Simulation summary

Calculations on a random alloy of CdTe0.114Se0.886 [F-43m] with r²SCAN+rVV10 yield a V/N of 29.0 Å³/atom.
With r²SCAN+rVV10, we obtain for KCeBr5 [C2/c] a V/N of 35.1 Å³/atom.
With DFT-r2SCAN, we obtain for Tc2AcGe2 [I4/mmm] a V/N of 20.4 Å³/atom.
With DFT-r2SCAN, we obtain for Ta7C [C2/m] a V/N of 16.7 Å³/atom.
With DFT-r2SCAN, we obtain for Zn2SiS2 [Cm] a V/N of 19.7 Å³/atom.
Calculations on Ga2BeGeN4 [Pna21] with DFT-r2SCAN yield a V/N of 10.2 Å³/atom.
With DFT-r2SCAN, we obtain for Fe8Co7Ni [Pm-3m] a V/N of 11.4 Å³/atom.
Calculations on AlOsMoLi [F-43m] (+2.4% biaxial strain in the (001) plane) with DFT-HSE06 yield a V/N of 13.9 Å³/atom.
With r²SCAN+rVV10, we obtain for MgCuSn [F-43m] a V/N of 19.4 Å³/atom. In the lab, MgCuSn (F-43m) shows a volume of 20.09 Å³/atom (diffraction).
With r²SCAN+SOC, we obtain for In3CuSr [I4mm] a V/N of 24.8 Å³/atom.
Calculations on BeCd3Te4 [I-42m] with r²SCAN+rVV10 yield a V/N of 31.0 Å³/atom.
Calculations on InGeSbSe4 [R3m] with r²SCAN+rVV10 yield a V/N of 25.3 Å³/atom.
Calculations on Hf3Se2 [I4/mmm] with r²SCAN+rVV10 yield a V/N of 21.1 Å³/atom.
With DFT-r2SCAN, we obtain for Ga2Ru2CaB [P4/mmm] a V/N of 15.9 Å³/atom.
Calculations on AuNi3Nb8 [C2/m] with DFT-HSE06 yield a V/N of 15.8 Å³/atom.
With DFT-r2SCAN, we obtain for Y3Si6N11 [P4bm] a V/N of 11.9 Å³/atom.
With r²SCAN+rVV10, we obtain for GaIn5Br6 [C2/m] a V/N of 32.1 Å³/atom.
Calculations on AlIr2ZrY [I-4m2] (-2.4% uniaxial strain along [001]) with DFT-r2SCAN yield a V/N of 19.8 Å³/atom.
With DFT-r2SCAN, we obtain for Ni12Sc2P7 [P-6] a V/N of 11.7 Å³/atom. When it is measured, the volume is 12.20 Å³/atom (295 K, diffraction).
Calculations on PbOsBe [I4mm] with MACE-MPA-0 (machine-learned potential) yield a V/N of 16.5 Å³/atom.
With DFT-r2SCAN, we obtain for Mn3CrAs4 [P2/m] a V/N of 17.4 Å³/atom.
Calculations on SrCa2Te3 [P-3m1] with DFT (LDA) yield a V/N of 31.5 Å³/atom.
With DFT-r2SCAN, we obtain for Ag2Au2In [C2/c] a V/N of 18.2 Å³/atom.
With r²SCAN+rVV10, we obtain for SnPb3Te4 [Pm-3m] a V/N of 33.6 Å³/atom.